Computed values

SCAN+rVV10 gives rubidium dichloroiodate (space group P6_3/mmc) (remark: doubtful: it includes the strain energy of another functional's geometry) a ΔEf of -1.35 eV atom⁻¹. In experiments on RbICl2 (Pnma), the formation enthalpy is -491.3 kJ/mol, or -1.273 eV/atom (powder, reaction calorimetry with aqueous silver nitrate).

DFT (r2SCAN) predicts that Mg2Ga (space group P-62c) (remark: metallic, and in good metals electrons carry most of the heat) has an electronic thermal conductivity from the Wiedemann–Franz law at room temperature of 23 W/m-K, a B/G ratio of 2.04, a longitudinal elastic wave velocity (vl) of 5.07 km s⁻¹, a shear sound velocity of 2.76 km s⁻¹, a mean acoustic wave velocity of 3.08 km s⁻¹, a Debye temperature of 340 K and a κph,min of 0.81 W/m-K.

LDA against the same mixture relaxed again gives ScHfGe4 (space group Amm2) (compare: mixture) an E(compound) − E(competing-phase mixture) in DFT-LDA of -44 meV/atom.

r²SCAN+SOC predicts that Ti3AuN (space group Pm-3m) has an electronic DOS in a window of about ±0.2 eV centered on the Fermi energy of 0.722 states/eV per atom, a max. atomic spin moment ms of 0.302 Bohr magnetons and a maximum on-site orbital magnetic moment (absolute value) of 0.012 Bohr magnetons.

r²SCAN+U predicts that Bi2CoFeO6 (space group P4mm) has a net spin moment of 0.00 Bohr magnetons per atom.

DFT (r2SCAN) gives V6FeAl (space group Pm-3) an average atomic basin volume of vanadium from Bader analysis of 12.3 Å3, an average atomic basin volume of iron from Bader analysis of 16.4 Å3 and an average atomic basin volume of aluminum from Bader analysis of 14.2 Å3.

the study of doping limits (r²SCAN, against HSE06's band edges) predicts that Ca2Ge3O8 (space group C2/m) has an EF − EV at the p-type doping limit of 1.05 eV.

r²SCAN+rVV10 predicts that HfSnS3Se (space group Cm) has a calculated band gap Eg of 1.05 eV.

DFT (r2SCAN) gives Si7As5 (space group P2/m) a density ρ of 3.17 g/cc, an energy relative to competing phases of 24 meV/atom and a cohesive energy of the solid of 4.00 eV atom⁻¹.

r²SCAN+rVV10 with HSE06 band edges gives S substituting for P (SP) in CuP10 (space group P-1) (on the 2i (0.25, 0.91, 0.55) site) a zero-phonon line (ZPL) for hole capture at q = 0 of 1.20 eV, a reorganization energy for hole capture by the q = 0 defect of 0.55 eV, an avg. phonon energy (h⁺ capture at q = 0) of 23 meV, a lower bound to the Huang-Rhys S factor for hole capture at a centre in charge state 0 of 24.0, a classical barrier ΔEb for non-radiative hole capture in the 0 charge state of 0.19 eV and a luminescence band maximum for radiative capture of a hole by the defect with charge 0 of 0.65 eV.

DFT (r2SCAN) predicts that PdAu2Sb4 (space group C2/m) has an average atomic basin volume of palladium from Bader analysis of 18.6 Å3, an average atomic basin volume of gold from Bader analysis of 23.7 Å3 and an average atomic basin volume of antimony from Bader analysis of 24.9 Å3.

hybrid DFT (HSE06) gives C4H15N5O5S (space group P-1) a calculated min. direct gap of 5.83 eV and a calculated band gap with SOC of 5.79 eV.

DFT (r2SCAN) predicts that SrCu2GeS4 (space group P3221) has a Ps of 0.0 μC/cm2.

HSE06 with spin–orbit coupling predicts that hole carriers in RbKS (space group Pnma) has a thermoelectric power (TEP) at 900 K with doping of 1e+18 per cubic centimetre of 865 μV/K, a thermoelectric power (TEP) at 900 K with doping of 1e+19 per cubic centimetre of 667 μV/K, a thermoelectric power (TEP) at 900 K with doping of 1e+20 per cubic centimetre of 469 μV/K and a thermoelectric power (TEP) at 900 K with doping of 1e+21 per cubic centimetre of 275 μV/K.

DFT (r2SCAN) gives MoFe2 Laves phase (space group P63/mmc) a C_abs/V of a small sphere in water (400–700 nm) of 9.3 μm²/μm³ and a C_abs/V of a small sphere in water (700–1350 nm) of 3.1 μm²/μm³.

r²SCAN+rVV10 gives Ba4As (space group Fdd2) a first-neighbor distance r(Ba–As) of 3.19 Å.

DFT (r2SCAN) predicts that double perovskite Pb2MgTeO6 (space group Fm-3m) has a net spin moment of 0.00 Bohr magnetons per atom.

hybrid DFT (HSE06) predicts that Tl2PaPuSe4 (space group P2/m) has a calculated band gap Eg of 0.30 eV.

r²SCAN+U predicts that InVO(PO4) (space group P-1) (for T = 300 K) has a median phonon MFP for thermal transport of 52 nm, a median vg of heat-carrying phonons of 3.2 km s⁻¹ and a median lifetime of heat-carrying phonons of 14 ps.

DFT (r2SCAN) predicts that Zr3TaN4 (space group R-3m) has an average atomic basin volume of zirconium from Bader analysis of 11.4 Å3, an average atomic basin volume of tantalum from Bader analysis of 11.3 Å3 and an average atomic basin volume of nitrogen from Bader analysis of 11.9 Å3.

DFT (r2SCAN) predicts that HfFeP (space group Pnma) has a G-modulus of 109 GPa, a modulus of elasticity in tension of 269 GPa, a Poisson coefficient of 0.24, a density ρ of 10.5 g/cc, a K of 169 GPa and a universal elastic anisotropy (AU) of 0.36.

DFT (r2SCAN) gives Sr2Pd6AuSb (space group C2/m) a C_abs/V of a small sphere in water (400–700 nm) of 20 μm²/μm³ and a C_abs/V of a small sphere in water (700–1350 nm) of 6.0 μm²/μm³.

DFT (r2SCAN) gives Nb2Zn (space group P4_2/mnm) a lightness in the CIE L*a*b* color space of 83, a CIELAB a* of 1, a b* coordinate in CIELAB colour space of 6 and a chroma C* of 6.

r²SCAN+rVV10 predicts that the Mössbauer signal from 237Np nuclei in K3Ac2NpTe6 (space group C2/m) has a Np Mössbauer isomer shift with respect to NpAl2 of 26 mm/s.